Computed values

According to r²SCAN, tetragonal Ir$_{5}$CuGa$_{4}$ (P4/mmm) has an elastic modulus c$_{11}$ of 362 GPa, an elastic modulus c$_{12}$ of 193 GPa, an elastic modulus c$_{13}$ of 188 GPa, an elastic modulus c$_{33}$ of 365 GPa, an elastic modulus c$_{44}$ of 91.9 GPa and an elastic modulus c$_{66}$ of 105 GPa.
According to r²SCAN + SOC, orthorhombic Ba$_{3}$GaAs$_{3}$ (Pnma) has a spin-orbit-induced spin splitting in the valence band of 0.00 meV, a spin-splitting coefficient α$_{VB}$ of 0.00 eV Å, a SOC-induced conduction-band spin splitting of 0.00 meV and a SOC-induced spin-splitting parameter α (conduction band) of 0.00 eV Å.
According to PBE0, Al on the Si site next to a N-on-O antisite in orthorhombic disilicon dinitride oxide (Si$_{2}$N$_{2}$O) (Cmc2$_{1}$) has a trap level E$_{t}$ − E$_{v}$ (0/1−) of 1.87 eV and a trap level E$_{t}$ − E$_{v}$ (1−/2−) of 3.93 eV.
According to r²SCAN, rhombohedral La$_{2}$Ni$_{15}$Au$_{2}$ (R$\bar{3}$m) has a nearest-neighbour spacing d(Ni–Ni) of 2.41 angstrom, a shortest Ni–Au bond length of 2.56 angstrom and a shortest La–Au bond length of 2.96 angstrom.
At the r²SCAN level, YCu2Ge2 (P4/nmm) shows an E$_{f}$ of -0.5 eV atom⁻¹.
According to r²SCAN, orthorhombic Sr$_{5}$(BO$_{3}$)$_{3}$Br (C222$_{1}$) has a K/μ of 2.94, a longitudinal speed of sound of 5.10 km s⁻¹, a transverse elastic wave velocity v$_{t}$ of 2.47 km s⁻¹, a mean acoustic wave velocity of 2.77 km s⁻¹, a Debye temperature of 335 K and a κ$_{L}$,min of 0.92 W/m·K.
At the r²SCAN+rVV10 with HSE06 band edges level, a vertical LaOI/GaS heterostructure of monolayers (remark: this method failed a lab check: barrier for holes) shows a hole barrier from GaS into LaOI of 0.165 eV.
According to HSE06 + SOC, electrons in Ba3Zn6Si4TeO20 (C2/m) has a Seebeck coefficient at 900 K and a carrier concentration of 1e+18 cm⁻³ of -529 μV K⁻¹, a Seebeck coefficient at 900 K and a carrier concentration of 1e+19 cm⁻³ of -333 μV K⁻¹ and a Seebeck coefficient at 900 K and a carrier concentration of 1e+20 cm⁻³ of -150 μV K⁻¹.
At the r²SCAN level, rhombohedral BaMg$_{2}$As$_{2}$O$_{8}$ (R$\bar{3}$) shows an a of 5.004 angstrom, a cell parameter along the c axis of 23.41 angstrom, a calculated density of 4.551 g/cm³, a mean distance to the closest neighbouring atom of 1.840 angstrom, a minimum distance from Mg to its nearest neighbors of 2.057 angstrom and a longest Mg bond length in the first coordination shell of 2.080 angstrom.
At the r²SCAN+rVV10 level, hexagonal FrMgBr$_{3}$ (P6$_{3}$/mmc) shows a ⟨V$_{Bader}$⟩(Fr) of 42.4 Å3, a ⟨V$_{Bader}$⟩(Mg) of 5.8 Å3 and a ⟨V$_{Bader}$⟩(Br) of 38.4 Å3.
At the r²SCAN level, the (010) surface of Sr2YIrO6 (P21/c) (ending in O over O and Sr) shows a local moment on the iridium atoms nearest the surface of 0.73 μ_B.
At the r²SCAN level, orthorhombic ZrTi$_{2}$Te (Cmcm) shows a Zr 4d PDOS per atom integrated over occupied states of 3.3, a Zr 4d-band center vs. E$_{F}$ (occupied states) of -1.82 eV, a Ti 3d PDOS per atom integrated over occupied states of 3.0, a Ti 3d-band center vs. E$_{F}$ (occupied states) of -1.38 eV, a Te 5s PDOS per atom integrated over occupied states of 1.6 and a Te 5s-band center vs. E$_{F}$ (occupied states) of -13.48 eV.
According to r²SCAN+rVV10, chalcopyrite silver indium telluride (T = 300 K) has a lattice thermal conductivity along the a axis of 1.6 W/m·K, a lattice thermal conductivity κ$_{l}$ in the b direction of 1.6 W/m·K and a lattice thermal conductivity along the c axis of 1.7 W/m·K. Experimentally, it has a thermal conductivity of 2.05 W/(m K) (polycrystal, 295 K, laser flash).
According to r²SCAN, hexagonal Rh$_{2}$(SeO$_{3}$)$_{3}$ (P6$_{3}$/m) has a K/μ of 1.76, a longitudinal speed of sound of 3.84 km s⁻¹, a transverse elastic wave velocity v$_{t}$ of 2.18 km s⁻¹, a mean acoustic wave velocity of 2.42 km s⁻¹, a Debye temperature of 298 K and a κ$_{L}$,min of 0.78 W/m·K.
According to r²SCAN+U, Ba1 Ni1 O2 (Cmcm, #63) (temperature: 300) has a lattice thermal conductivity along the most conductive direction at 300 K (BTE, r2SCAN+U) of 11.96 W/m·K, an orientation-averaged κ$_{ph}$ at 300 K with all elements monoisotopic (Boltzmann transport, r2SCAN with a Hubbard U correction) of 6.14 W/m·K, a four-phonon contribution to the total scattering rate of heat-carrying phonons at 300 K (BTE, r2SCAN+U) of 13.7 %, a r2SCAN+U BTE phonon MFP at 50% thermal conductivity accumulation at 300 K of 9.7 nm, a κ$_{L}$ along a at 300 K (BTE, r2SCAN+U) of 2.85 W/m·K and a lattice thermal conductivity along the b axis at 300 K (BTE, r2SCAN+U) of 2.88 W/m·K.
At the HSE06 + SOC level, electrons in rhombohedral Nb$_{2}$Ru$_{3}$Sn$_{2}$ (R3m) shows a Seebeck coefficient at 300 K and a carrier concentration of 1e+18 cm⁻³ of -442 μV K⁻¹, a Seebeck coefficient at 300 K and a carrier concentration of 1e+19 cm⁻³ of -250 μV K⁻¹, a Seebeck coefficient at 300 K and a carrier concentration of 1e+20 cm⁻³ of -91 μV K⁻¹ and a Seebeck coefficient at 300 K and a carrier concentration of 1e+21 cm⁻³ of -19 μV K⁻¹.
At the r²SCAN level, orthorhombic Hf$_{3}$Pd (Cmcm) shows a V/N of 20 Å³/atom.
According to r²SCAN+rVV10, orthorhombic Sb$_{2}$Se$_{3}$(100)/cubic AlP(100) has a W$_{sep}$ of 0.50 J/m², a shortest interfacial contact distance of 2.54 angstrom and an interface dipole potential step ΔV of -0.32 eV.
At the r²SCAN level, orthorhombic CsRb$_{2}$MgF$_{5}$ (Immm) shows a V/N of 19 Å³/atom.
At the r²SCAN level, hexagonal BaGaAsO (P6$_{3}$mc) shows a Ba 5p PDOS per atom integrated over occupied states of 5.9, a DOS-weighted average of E − E$_{VBM}$ over occupied Ba 5p states of -12.03 eV, a Ga 4s PDOS per atom integrated over occupied states of 0.9, a DOS-weighted average of E − E$_{VBM}$ over occupied Ga 4s states of -6.14 eV, a Ga 4p PDOS per atom integrated over occupied states of 1.5 and a DOS-weighted average of E − E$_{VBM}$ over occupied Ga 4p states of -3.75 eV.
At the r²SCAN level, monoclinic titanium(III) sulfide (Ti$_{2}$S$_{3}$) (C2/m) (treated as non-magnetic) shows a calculated density of 3.65 g/cm³, an E$_{coh}$ of 5.27 eV atom⁻¹ and a total DOS at the Fermi energy of 0.608 per eV per atom. In experiments on Ti2S3 (hexagonal), the density is 3.56 g/cm³.
According to PET-OMAD-S (machine-learned potential), tetragonal barium antimonate (BaSb$_{2}$O$_{6}$) (P4/mmm) ((001)-plane biaxial strain: +2%, cell clamped out of plane) (remark: without LO-TO splitting) has a highest-frequency Γ mode without LO–TO splitting of 815 cm-1.
At the r²SCAN level, cubic zirconium monogermanide (ZrGe) (Fm$\bar{3}$m) shows an interband part of Im ε(ω) at a photon energy of 0.5 eV of 45, an interband part of Im ε(ω) at a photon energy of 0.75 eV of 34, an interband part of Im ε(ω) at a photon energy of 1 eV of 28, an interband part of Im ε(ω) at a photon energy of 1.25 eV of 25, an interband part of Im ε(ω) at a photon energy of 1.5 eV of 23 and an interband part of Im ε(ω) at a photon energy of 2 eV of 20.
According to r²SCAN+rVV10 shifted to the HSE06 gap, Cu2PtCl6 (R-3) has a static index of refraction (electronic only) of 2.58, an electronic dielectric constant of 6.66, a refractive index at 589 nm of 4.67, a birefringence in the long-wavelength limit of 0.431, a birefringence at 589 nm of 1.895 and an absorption threshold for vertical transitions at α = 1 μm⁻¹ of 2.09 eV.
At the r²SCAN with HSE06 band edges level, O on the F site in monoclinic zirconium tetrafluoride (ZrF$_{4}$) (P2$_{1}$/c) (4e Wyckoff site, (x, y, z) = (0.01, 0.04, 0.71)) shows a trap level E$_{t}$ − E$_{v}$ (2+/1+) of 1.02 eV, a trap depth E$_{c}$ − E$_{t}$ (2+/1+) of 6.82 eV, a trap level E$_{t}$ − E$_{v}$ (1+/0) of 1.94 eV, a trap depth E$_{c}$ − E$_{t}$ (1+/0) of 5.90 eV, a trap level E$_{t}$ − E$_{v}$ (0/1−) of 3.53 eV and a trap depth E$_{c}$ − E$_{t}$ (0/1−) of 4.31 eV.
According to r²SCAN + SOC, tetragonal NH$_{4}$TlCl$_{4}$ (I4$_{1}$/a) has a spin-orbit-induced spin splitting in the valence band of 0.00 meV, a spin-splitting coefficient α$_{VB}$ of 0.00 eV Å, a SOC-induced conduction-band spin splitting of 0.00 meV and a SOC-induced spin-splitting parameter α (conduction band) of 0.00 eV Å.
According to r²SCAN, orthorhombic La$_{2}$Cu$_{2}$Ge$_{3}$ (Cmcm) has a nearest-neighbour spacing d(Cu–Cu) of 2.48 angstrom, a shortest Cu–Ge bond length of 2.48 angstrom, a shortest La–Cu bond length of 3.08 angstrom and a shortest La–Ge bond length of 3.10 angstrom.
According to GGA-PBEsol, tetragonal Pb$_{3}$W$_{2}$N$_{6}$ (I4/mmm) has a minimum optical phonon frequency ω$_{min}$ at the Γ point (imaginary modes negative) of 37.34 cm-1.
According to r²SCAN, the (10-1) surface of Hf14ZrNbO32 (P1) has a surface energy σ of 1.6 J/m².
At the HSE06 + SOC level, holes in tetragonal BaAuTeF (P4/nmm) shows a (S²σ/τ)_max at T = 300 K of 5.6 ×10¹⁰ W/(m K² s), a (S²σ/τ)_max at T = 600 K of 13 ×10¹⁰ W/(m K² s) and a (S²σ/τ)_max at T = 900 K of 24 ×10¹⁰ W/(m K² s).
At the r²SCAN level, Cu2B2SeS3 (C2) shows an E$_{f}$ of -0.4 eV atom⁻¹.
At the r²SCAN level, tetragonal Ba$_{2}$HfO$_{4}$ (I4/mmm) shows a bulk modulus B of 120 GPa.